Simulation summary

[AK13] BiSbTe3 in P2/m (remark: doubtful): average ε∞ = 25.08, n_avg (long-wavelength limit, mean over directions) = 5.008
[GGA-PBEsol] NaScPb2O6 in R3, under biaxial strain of +0.5% in the (10-10) plane (remark: doubtful): average ε∞ = 6.415, n_avg (long-wavelength limit, mean over directions) = 2.533
[GGA-PBEsol] CsKScBiTe4 in P2/m: average ε∞ = 9.880, n_avg (long-wavelength limit, mean over directions) = 3.143
[r2SCAN meta-GGA] Rb2PdF2I2 in Pmm2 (remark: doubtful): average ε∞ = 3.193, n_avg (long-wavelength limit, mean over directions) = 1.787
[r2SCAN meta-GGA] Cs2ThBr5I in I4mm: average ε∞ = 3.019, n_avg (long-wavelength limit, mean over directions) = 1.737, optical anisotropy Δn (ne − no) = 0.022
[GGA-PBEsol] Cs2HfCl6 in Fm-3m: average ε∞ = 2.994, n_avg (long-wavelength limit, mean over directions) = 1.730, optical anisotropy Δn (ne − no) = 0.000
[r²SCAN+D3(BJ)-ATM] SrCaMgTeO6 in Cm: average ε∞ = 3.459, n_avg (long-wavelength limit, mean over directions) = 1.860
[GGA-PBEsol] SrCu2S2 in I4/mmm (remark: doubtful): average ε∞ = 9.576, directionally averaged lattice thermal conductivity κL at 300 K = 1.546 W/m·K, lattice thermal conductivity κ⊥ (normal to c) at 300 K = 1.694 W/m·K, c-axis lattice thermal conductivity at 300 K = 1.248 W/m·K, κl,avg (300 K, no isotope scattering) = 1.549 W/m·K, n_avg (long-wavelength limit, mean over directions) = 3.095
[r2SCAN meta-GGA] CsRbAgCl7 in I-4m2 (remark: doubtful): average ε∞ = 4.945, n_avg (long-wavelength limit, mean over directions) = 2.224
[r²SCAN+D3(BJ)] KLu2NbO6 in C2/m: average ε∞ = 3.924, n_avg (long-wavelength limit, mean over directions) = 1.981
[r2SCAN meta-GGA] RbKAuAs in P21/m (remark: doubtful): average ε∞ = 6.209, n_avg (long-wavelength limit, mean over directions) = 2.492
[HLE16] wurtz-stannite Cu2CdSiS4: average ε∞ = 5.118, n_avg (long-wavelength limit, mean over directions) = 2.262
[GGA-PBEsol] AgIn2AlF6 in Fm-3m: average ε∞ = 3.725, n_avg (long-wavelength limit, mean over directions) = 1.930, optical anisotropy Δn (ne − no) = 0.000
[PBEsol+D3(BJ)-ATM] Be2SSe in I-42d: average ε∞ = 5.766, n_avg (long-wavelength limit, mean over directions) = 2.401, optical anisotropy Δn (ne − no) = 0.001
[GGA-PBEsol] RbSrAs in P4/nmm (remark: doubtful): average ε∞ = 6.171, n_avg (long-wavelength limit, mean over directions) = 2.484
[GGA-PBEsol] Sc2InAl2N5 in C2/m: average ε∞ = 7.871, n_avg (long-wavelength limit, mean over directions) = 2.805
[GGA-PBEsol] Ga4BAs5 in I-4 (remark: doubtful): average ε∞ = 13.60, directionally averaged lattice thermal conductivity κL at 300 K = 23.15 W/m·K, lattice thermal conductivity κ⊥ (normal to c) at 300 K = 22.94 W/m·K, c-axis lattice thermal conductivity at 300 K = 23.57 W/m·K, κl,avg (300 K, no isotope scattering) = 23.52 W/m·K, n_avg (long-wavelength limit, mean over directions) = 3.688
[r2SCAN meta-GGA] RbLi2InBrCl5 in P1: average ε∞ = 2.557, n_avg (long-wavelength limit, mean over directions) = 1.599
[r²SCAN+D3(BJ)-ATM] KNa2SbS2Se2 in Fmm2: average ε∞ = 4.435, n_avg (long-wavelength limit, mean over directions) = 2.106
[GGA-PBEsol] CaTiO3 in Imma: average ε∞ = 6.285, n_avg (long-wavelength limit, mean over directions) = 2.507; vs measured: CaTiO3 (Pnma): electronic permittivity 6 (from n squared); CaTiO3 (perovskite, Pnma): refractive index 2.34 (natural mineral)
[GGA-PBEsol] Be2ZnCd3Te6 in P1: average ε∞ = 8.560, n_avg (long-wavelength limit, mean over directions) = 2.926
[GGA-PBEsol] KGaH2 in Cmcm (remark: doubtful): average ε∞ = 6.523, n_avg (long-wavelength limit, mean over directions) = 2.554
[GGA-PBEsol] Rb3Ag3As2 in R-3m (remark: doubtful): average ε∞ = 7.699, n_avg (long-wavelength limit, mean over directions) = 2.775
[r²SCAN+D3(BJ)] GeO2 in C2/m: average ε∞ = 3.827, n_avg (long-wavelength limit, mean over directions) = 1.956; vs measured: GeO2 (P42/mnm): electronic permittivity 4.4 (along c); GeO2 (amorphous): refractive index 1.607 (at 589 nm)